1. PtAl4Ge5 (P-4m2): r2SCAN density 5.41 g/cm³, energy above competing phases 101 meV/atom, cohesive energy 4.15 eV/atom, states at Fermi level 0.28 per eV per atom
2. stannite Cu2ZnSiTe4 (I-42m): PET-OMAD-S (machine-learned potential) lowest optical phonon at the zone centre (negative if imaginary) 51.45 cm⁻¹
3. C30H30Gd2N2O16 (P-1): r²SCAN+rVV10 electron density of states mass 9.0 m_e, effective density of conduction states at 300 K 6.7e+20 per cm³, distance to the next conduction band of its spin 0.06 eV, distance to the conduction bottom of the other spin 0.02 eV, hole mass 14 m_e, hole density of states mass 7.3 m_e
4. calcium monouranate (R-3m): r2SCAN scattering efficiency of the strongest Raman line above 50 cm⁻¹ 1302.2 10⁻⁹ per cm and steradian, scattering efficiency of all the Raman lines above 50 cm⁻¹, longitudinal ones aside 2764.2 10⁻⁹ per cm and steradian, share of the strongest Raman line in the spectrum's area 47 %, highest vibration at Γ, without the longitudinal shift 690 cm⁻¹; vs observed: highest zone-centre phonon 695 cm⁻¹ (powder, micro-Raman spectroscopy)
5. W2TaAl (P42/mmc): LDA+SOC (remark: doubtful) density of states within about 0.2 eV of the Fermi level 0.375 states/eV per atom
6. Mg4Ag15In (P4/mmm): r2SCAN nearest neighbours (Ag–Ag) 2.91 Å, nearest neighbours (Mg–Ag) 2.91 Å, nearest neighbours (Ag–In) 2.92 Å
7. (0001) YSiI surface (P-3m1): r2SCAN work function 4.2 eV
8. orthorhombic BaMgF4(010) with a hexagonal Hf2S(10-10) overlayer: r²SCAN+rVV10 shortest distance across 2.04 Å, interface dipole 1.10 eV
9. (010) BiMg2VO6 surface (Cmcm), terminated by 2 O, with V beneath: r2SCAN outer atoms move out from slab middle (O) -0.36 Å
10. (010) TaVWSi6 surface (Fmm2), t_film = 4.0 Å: PBEsol+DMFT largest lasting moment of a d shell in the paramagnet 0.568 μB, largest instantaneous moment of a d shell 1.945 μB, mass enhancement of the quasiparticles 1.118
11. MgLi2SiTe4 (I-42m): optB88-vdW lowest optical phonon at the zone centre (negative if imaginary) 49.08 cm⁻¹
12. TiNi3Zn2 (P-3m1), Co incorporated on the Ni sublattice (next to 1 Ti and 7 Zn), Co doping level: 4.17%: MN15-L density of states within about 0.4 eV of the Fermi level 0.644 states/eV per atom